DFT results

According to r²SCAN, Na$_{2}$AcPuO$_{6}$ (P2$_{1}$/c, No. 14) has a cell volume per atom of 15 Å^3/atom. At the r²SCAN+rVV10 level, Sb2SeCl (R-3m) shows a cell volume per atom of 30 Å^3/atom. At the r²SCAN level, Sr$_{3}$CaNi (P2$_{1}$/m, No. 11) shows a cell volume per atom of 43 Å^3/atom. According to rev-vdW-DF2, ordered Hf$_{0.75}$Zr$_{0.25}$S$_{2}$ (C2/m, No. 12) has a cell volume per atom of 23 Å^3/atom. According to PBEsol, cubic antiperovskite Ba$_{3}$SnO (at 6 GPa) has a cell volume per atom of 28 Å^3/atom. In experiments on Ba3SnO (Pm-3m) at ambient pressure, the volume is 32.34 Å³/atom (diffraction). According to SCAN+rVV10, Ba$_{2}$CdIn (Fm$\bar{3}$m, No. 225) has a cell volume per atom of 37 Å^3/atom. At the r²SCAN level, Y$_{2}$Ir$_{6}$B (Fm$\bar{3}$m, No. 225) shows a cell volume per atom of 15 Å^3/atom. According to r²SCAN+U+rVV10, Li$_{4}$Mn$_{3}$Cl$_{10}$ (C2/m, No. 12) has a cell volume per atom of 20 Å^3/atom. At the LDA level, NbSi$_{5}$C$_{6}$ (P3m1, No. 156) shows a cell volume per atom of 11 Å^3/atom. According to r²SCAN+rVV10, Ba8BiSb3Br4 (R-3m) has a cell volume per atom of 42 Å^3/atom. According to r²SCAN+U, Na$_{3}$TbMo$_{2}$O$_{6}$ (C2/m, No. 12) has a cell volume per atom of 12 Å^3/atom. According to r²SCAN+rVV10, Tl$_{2}$PaCl$_{7}$ (C2/c, No. 15) has a cell volume per atom of 27 Å^3/atom. At the r²SCAN level, Ca$_{2}$RuO$_{4}$ (P2$_{1}$/c, No. 14) shows a cell volume per atom of 13 Å^3/atom. Experiment gives Ca2RuO4 (Pbca) a volume of 12.69 Å³/atom (diffraction). At the r²SCAN level, Pt$_{3}$AuPd$_{2}$Cu$_{6}$ (I4mm, No. 107) shows a cell volume per atom of 14 Å^3/atom. According to r²SCAN, Sr$_{4}$Ru$_{2}$WO$_{12}$ (R$\bar{3}$, No. 148) has a cell volume per atom of 13 Å^3/atom. At the rev-vdW-DF2 level, HfZrSe$_{2}$Te$_{2}$ (P2/m, No. 10) shows a cell volume per atom of 28 Å^3/atom. According to EAM (force field), Ta$_{11}$Mo (Cmmm, No. 65) has a cell volume per atom of 18 Å^3/atom. At the r²SCAN level, NbAgZn (Cmme, No. 67) shows a cell volume per atom of 17 Å^3/atom. At the r²SCAN level, Cu$_{2}$GaAlO$_{4}$ (P$\bar{3}$m1, No. 164) shows a cell volume per atom of 10 Å^3/atom. According to r²SCAN, Pd$_{3}$Te$_{2}$ (Ibam, No. 72) has a cell volume per atom of 20 Å^3/atom. According to HSE06, PdAl (Pmmn) (remark: doubtful: it relaxed to a cell whose proportions differ from the given one's by over 8%) has a cell volume per atom of 15 Å^3/atom. According to r²SCAN, Ba$_{3}$Co$_{4}$Ga$_{4}$ (I$\bar{4}$2m, No. 121) has a cell volume per atom of 22 Å^3/atom. At the r²SCAN+rVV10 level, Rh$_{2}$OS$_{2}$ (Ibca, No. 73) shows a cell volume per atom of 15 Å^3/atom.